Laboratory data

compound	volume of the conventional unit cell (measured) [Å³]
NaClO4 (cubic (H0_5), F-43m, 24 atoms per cell, high-temperature phase, stable above 308 C)	354.9
VCo2Sn (Fm-3m, Z = 4, diffraction)	215.4